Simulation summary

LaGaO3 (space group Pm-3m); r²SCAN; calculated least direct gap slope with log volume: -1.46 eV; hydrostatic bulk modulus: 200 GPa [observed: LaGaO3 (Pnma): bulk modulus = 172 GPa (isothermal equation of state from diffraction to 2.2 GPa)]
rhombohedral Ba3 O8 Ta2 (space group R-3m, #166); r²SCAN; calculated least direct gap slope with log volume: -3.58 eV; hydrostatic bulk modulus: 70.6 GPa
monoclinic Bi1 Gd1 O4 (space group P21/c, #14); r²SCAN; calculated least direct gap slope with log volume: -1.67 eV; log moment slope with log volume: 0.02; hydrostatic bulk modulus: 125 GPa
monoclinic O7 P2 Sn1 (space group P21/c, #14); r²SCAN; calculated least direct gap slope with log volume: -5.02 eV; hydrostatic bulk modulus: 42.6 GPa